Computed values

[r²SCAN+rVV10] Mg4O3(OH)2 (P-3m1): ΔEf = -2.50 eV per atom
[r2SCAN] Na2SrP4O12 (P4/nbm): E_above_hull = 0.0 meV per atom, cohesive energy of the solid = 5.29 eV per atom, volumetric mass density = 3.08 g/cm³
[r2SCAN] Pd6Bi2Te (Immm): ρλ product along the least favorable axis = 27.0 ×10⁻¹⁶ Ω m²
[PBEsol on HSE06 bands + SOC] 1T-HfSe2 (P-3m1, no. 164), free holes: μ_drift (∥ a, 300 K) = 110 cm²/Vs, μ_drift (∥ c, 300 K) = 40 cm²/Vs
[MACE-MPA-0 (machine-learned potential)] chalcopyrite ZnGeP2 (I-42d), +3.6% biaxial strain in the (001) plane, other dimensions held: E(ε) − E(0) = 25.09 meV per atom, mean biaxial stress (tension positive) = 5.019 GPa
[r²SCAN+U] F5SrTi (P21/c, no. 14): number of 3d electrons per titanium atom in filled states = 1.9, VBM-referenced center of mass of the occupied Ti 3d partial DOS = -3.68 eV, number of 2p electrons per fluorine atom in filled states = 5.7, VBM-referenced center of mass of the occupied F 2p partial DOS = -5.69 eV
[r2SCAN] wurtz-stannite Cu2FeS4Si: maximum integrated spin magnetization within an atomic sphere = 3.21 Bohr magnetons, energy change from the most favourable altermagnetic order to the most favourable competing order = -7.3 meV per magnetic atom; vs observed: ordered moment = 2.9 μB (for Fe, 2 K, neutron powder diffraction)
[BLYP] Ni3PdPt4Pb4 (I4mm): near-Fermi-level density of states (DOS, window half-width ≈ 0.4 eV) = 0.798 states/eV per atom
[PBEsol] Mo4Rh5Zn(101) surface (P4/mmm, no. 123), t_film = 10.8 Å: work function φ = 4.32 eV
[r²SCAN+rVV10] CrTe6Ti2 (C2/m, no. 12): zz component of the Cr electric-field-gradient tensor in its principal axis system = 1.95 ×10²¹ V/m², electric field gradient asymmetry η at the chromium nucleus = 0.98, absolute value of the nuclear quadrupole coupling constant of chromium = 7.06 MHz, highest nuclear quadrupole resonance frequency of chromium = 4.05 MHz, zz component of the Ti electric-field-gradient tensor in its principal axis system = -2.53 ×10²¹ V/m², electric field gradient asymmetry η at the titanium nucleus = 0.03
[r2SCAN] amorphous SnO2, W on Sn's site, mean over sites, Fermi level at the valence band's top, against bcc W and grey Sn (remark: the same calculation in HSE06 failed its lab check; a learned potential made the glass): formation energy in charge state +2 = -4.81 eV
[r2SCAN] Al5Ge3 (Cmcm, no. 63): V/N = 18.9 Å^3/atom